AsBi₃Te₄Y₈ (R3̄m, rhombohedral)
functional: r2SCAN+rVV10
ħω_p: 3.54 eV
RMS Fermi velocity: 5.75 ×10⁵ m/s
ρ·λ: 24.0 ×10⁻¹⁶ Ω m²
lowest free-carrier plasma energy: 3.47 eV
largest intraband plasma frequency: 3.66 eV
ρ0λ along the best axis: 22.9 ×10⁻¹⁶ Ω m²

F₂O₂W (Cmcm, orthorhombic)
functional: SCAN+rVV10
mean atomic volume: 12.4 A^3/atom

STe₂Zn₃ (Cc, monoclinic)
functional: r2SCAN+rVV10
calculated band-gap energy: 1.83 eV

C₈H₇NO₄S (P1̄, triclinic)
functional: r2SCAN+rVV10
elastic tensor component C45: -3.4 GPa
elastic tensor component C46: 4.2 GPa
elastic tensor component C56: 0.1 GPa

CuAu-I ordered In₀.₅Ga₀.₅As, H-Si pair (Hᵢ–Si_Ga), ordered alloy structure
functional: HSE
remark: Si_Ga–H_i(+2) can rearrange into a lower defect
net spin moment at charge +2: 0 Bohr magnetons

AgAlSe₂ (P3m1, trigonal), +0.75% [11̄00] uniaxial strain
functional: GW (G0W0@HSE06)
calculated band-gap energy: 2.21 eV
experimental value: unstrained AgAlSe2 (I-42d): band gap 2.7 eV (powder, diffuse reflectance)

interface of β-(AlₓGa₁₋ₓ)₂O₃ (x = 0.25) with β-(AlₓGa₁₋ₓ)₂O₃ (x = 0.375) on a (2̄01) β-Al₀.₅Ga₁.₅O₃ substrate
functional: a dielectric-dependent hybrid + spin-orbit coupling
conduction band step from β-Al₀.₅Ga₁.₅O₃ to β-Al₀.₇₅Ga₁.₂₅O₃: 0.244 eV
calculated energy gap of β-Al₀.₅Ga₁.₅O₃: 5.554 eV
calculated energy gap of β-Al₀.₇₅Ga₁.₂₅O₃: 5.886 eV

YRh6H12 (R-3)
functional: r²SCAN
net spin moment: 0.00 μB per atom

NaCuSn₂F₁₀·2H₂O (P1, triclinic)
functional: HSE
calculated band-gap energy: 1.84 eV

AgGaGeO₄ (I4̄, tetragonal)
functional: r²SCAN
elastic tensor component C16: 1.6 GPa

NiO₆V₂ (Amm2, orthorhombic), W at the vanadium position (7-fold site), sublattice concentration 1/8
functional: HSE
remark: doubtful
calculated largest energy gap near the Fermi level: 1.326 eV
calculated energy gap between occupied and unoccupied states: 1.222 eV
net spin magnetization integrated over the cell: 7 Bohr magnetons
largest atomic spin magnetic moment: 1.717 Bohr magnetons

YBiGaSbO7 (Imma)
functional: r²SCAN
density ρ: 7.30 g/cm3
energy of cohesion: 5.07 eV atom⁻¹